Computed values

| crystal | space group | system | theory | remark | result | expt. |
|---|---|---|---|---|---|---|
| half-Heusler MgCuSb | - | - | r2SCAN meta-GGA | - | ρ_calc 5.88 g/cc; formation energy with respect to competing phases -50 meV atom⁻¹; cohesive energy (E_coh) 3.05 eV/atom; DOS(E_F) 0.11 per eV per atom | - |
| MgCoNi | Imma | - | r2SCAN meta-GGA | - | magnetic moment increase Δμ/μ under 1% tensile volumetric strain 0.67 % | - |
| Ti₂V₂Si₃Pd | #47 | - | PET-OMat-S (machine-learned potential) | - | lowest optical phonon frequency at Γ (imaginary shown as negative) 105.7 cm⁻¹ | - |
| Ru2GeSi | P4/mmm | - | DFT (PBEsol) | - | lowest optical phonon frequency at Γ (imaginary shown as negative) 117.6 cm⁻¹; basal-plane ρ_e-ph at 300 K 4.539 μΩ·cm; c-axis electron-phonon resistivity at 300 K 5.849 μΩ·cm; e-ph coupling constant 0.162; electron mean free path λ (300 K) 34.23 nm | - |
| Sr2CoRuO6 | C2/m | - | r2SCAN meta-GGA | - | ρ_calc 5.84 g/cc; formation energy with respect to competing phases 3 meV atom⁻¹; cohesive energy (E_coh) 5.25 eV/atom | - |
| InAl₂N₃ | #4 | Sn at the In position (Sn_In), 1-in-4 replacement | r2SCAN meta-GGA | doubtful | total magnetic moment per cell 0.125 μB; largest local spin magnetic moment μ_spin 0.023 μB | - |
| KTl₂ScCl₆ | #225 | - | r2SCAN meta-GGA | - | electron effective mass in the lightest direction 1.24 m₀; maximum directional electron effective mass 1.24 m₀; electron effective mass for density of states calculations 2.423 m₀; energy separation to the next conduction band at the CBM 0.25 eV; hole effective mass in the lightest direction 2.753 m₀; hole effective mass in the heaviest direction 2.753 m₀ | - |
| LiY₂BCl₂ | #164 | - | r2SCAN meta-GGA | - | E_f -1.42 eV/atom | - |
| PtPo | #194 | - | r2SCAN+rVV10 | - | volume 23.4 Å3/atom | - |
| zirconium silicon telluride | #129 | - | phonons alone in r2SCAN, at 300 K | - | r2SCAN electron mean free path at 300 K 15.0 nm | - |
| Mg₇Zn | #12 | - | r2SCAN meta-GGA | - | E_f 0.02 eV/atom | - |
| Sm₂InGe₂ | #127 | - | PBEsol, harmonic | - | average force constant of the Ge atoms from DFT-PBEsol 105 N/m | - |
| Li2OsSi | F-43m | - | r2SCAN meta-GGA | - | magnetic moment per atom 0.00 Bohr magnetons per atom | - |
| Ge₂SeTe | #11 | - | r2SCAN+rVV10 | - | volume 26.1 Å3/atom | - |
| Li₂BaHfGe₂O₈ | #147 | - | HSE06 hybrid DFT | - | E_f -2.49 eV/atom | - |
| MoSeS | Pm | sheet, 1 layer | PBE+D3(BJ) | - | energy of cleavage 0.54 J m-2 | - |
| CrPSe₄ | #12 | - | r2SCAN+rVV10 | - | magnetic moment per atom 0.00 Bohr magnetons per atom | - |
| magnesium aluminum oxide spinel | #227 | uniaxial [001] strain of -3% | LAK | doubtful | harmonic mean of the directional hole effective masses 2.715 m₀ | - |
| Y₂Cu₂O₅ | #141 | - | r2SCAN meta-GGA | - | maximum on-site magnetic moment 0.55 μB; magnetization 0.00 T; energy of the lowest non-ferromagnetic order relative to the ferromagnetic state -67 meV per magnetic atom | - |
| Zn₂NBr | #122 | - | HSE06 hybrid DFT | - | theoretical band-gap energy 2.91 eV | Zn2NBr (Pna21): band gap 3.28 eV |
| Mn₂TiRuO₆ | #73 | - | r2SCAN+U | - | E_f -2.16 eV/atom | - |
| ReAlSi | Cmcm | - | r2SCAN meta-GGA | - | ρ_calc 9.93 g/cc; formation energy with respect to competing phases 50 meV atom⁻¹; cohesive energy (E_coh) 5.74 eV/atom | - |
| Zn₂SSe | #115 | biaxial ε_∥ = +4.5%, (001) plane | Stillinger-Weber (force field) | - | strain energy per atom 26.45 meV atom⁻¹; mean in-plane stress (negative in compression) 4.369 GPa | - |
| RbBe2CN3 | C2 | temperature: 300 | r2SCAN+rVV10 | - | r2SCAN Boltzmann-transport lattice thermal conductivity κ_l along the best-conducting direction at 300 K 24.83 W/mK; lattice thermal conductivity along the least conductive direction at 300 K (BTE, r2SCAN) 3.63 W/mK; κ_L,max/κ_L,min at 300 K (r2SCAN, BTE) 6.83; isotope-pure κ_ph at T = 300 K, averaged over directions (BTE, r2SCAN) 17.76 W/mK; mean ratio of phonon line width to phonon frequency at 300 K (DFT-BTE, r2SCAN) 2.4 %; fraction of the phonon thermal conductivity carried by interband tunneling at 300 K (r2SCAN BTE) 1 % | - |